First-principles data

| Compound | Symmetry | Case | experiment | Method | Remark | Result |
|---|---|---|---|---|---|---|
| chalcopyrite zinc tin phosphide | - | - | thermal conductivity = 4.2 W/(m K) (polycrystal, 300 K, flash thermal diffusivity) | r2SCAN | - | κ_lat along the a axis at 300 K from the phonon Boltzmann equation in r2SCAN 37.87 W m-1 K-1; b-axis lattice thermal conductivity at 300 K from the Boltzmann transport equation with r2SCAN 37.87 W m-1 K-1; lattice thermal conductivity along the c axis at 300 K (BTE, r2SCAN) 38.85 W m-1 K-1; phonon mean free path at 50% cumulative lattice thermal conductivity at 300 K (BTE, r2SCAN) 415.1 nm; isotropic average of the lattice thermal conductivity tensor at 300 K without isotopic disorder (phonon Boltzmann equation, r2SCAN meta-GGA) 43.63 W m-1 K-1; relative weight of four-phonon processes in the scattering of heat-conducting phonons at 300 K (r2SCAN Boltzmann transport) 14.5 % |
| CdAt3 | C2 | - | - | LDA | - | formation energy -0.5 eV/atom |
| Au5SiSb | P4/mmm | - | - | r2SCAN | - | plasma frequency 5.45 eV; root mean square (RMS) electron velocity on the Fermi surface 9.44 ×10⁵ m/s; ρ0 × λ 16.3 ×10⁻¹⁶ Ω m²; ωp,min 3.76 eV; largest principal plasma frequency 6.12 eV; best-axis ρλ 13.3 ×10⁻¹⁶ Ω m² |
| Ba6SnO8 | Fm-3m | - | - | r2SCAN | - | incompressibility 79 GPa |
| CaCdSi2P4 | C2 | - | - | r2SCAN | - | cell volume per atom 22 A^3/atom |
| BaAg2GeSe2S2 | C2 | - | - | r²SCAN+rVV10 | has imaginary modes | most negative vibrational frequency of the lattice -17 cm⁻¹; ω_max 402 cm⁻¹; highest LO phonon frequency at Γ 402 cm⁻¹ |
| Y6Co2Ag | Immm | - | - | r2SCAN | - | average Bader volume of Y 21.7 Å^3; average Bader volume of Co 28.0 Å^3; average Bader volume of Ag 39.0 Å^3 |
| Ce3Pd3Bi4 | I-43d | - | - | r²SCAN+rVV10 | the magnetic order is undecided | site magnetic moment (max.) 0.88 μB; μ_0M_s 0.04 T; absolute spin polarisation at the Fermi level 13 % |
| Y4Pt | I4/m | - | - | r2SCAN | - | stiffness coefficient c16 15.7 GPa |
| EuCo2As2 | I4/mmm | - | - | r2SCAN | - | occupied As 4s band center relative to the Fermi level -12.03 eV; As 4p PDOS per atom integrated over occupied states 3.6; occupied As 4p band center relative to the Fermi level -4.34 eV |
| Ge2ON2(110) deposited on cubic C(110) | - | - | - | r²SCAN+rVV10 | - | W_sep 2.54 J m-2; minimum distance across the interface d_min 1.39 Å |
| DyPdZn | P-62m | (0001) facet, Pd2Zn3 termination above Dy3Pd and, on the other side, Dy3Pd termination above Pd2Zn3 | - | r2SCAN | - | surface energy averaged over both terminations 1.32 J m-2; directionally averaged mean tensile surface stress f 0.6 N/m |
| NaTc12Br25 | P-1 | - | - | r²SCAN+rVV10 | - | EFG Vzz (Na) -0.66 ×10²¹ V/m²; asymmetry parameter η of the Na EFG tensor 0.46; magnitude of the Na quadrupole coupling constant 1.66 MHz; highest Na NQR frequency 0.858 MHz |
| CuCoMnSe3 | P2_1/m | - | - | r²SCAN+rVV10 | - | on-site magnetic moment m_Cu -0.08 μB; on-site magnetic moment m_Co -2.06 μB; on-site magnetic moment m_Mn 3.77 μB |
| MnPt3Zn4 | I4/mmm | - | - | r2SCAN | - | magnetization M 0.5 Bohr magnetons per atom |
| MgTaIr2 | P4/mmm | - | - | PET-OMAD-S (machine-learned potential) | - | lowest q = 0 optical phonon frequency ν_opt (minus sign if imaginary) 94.27 cm⁻¹ |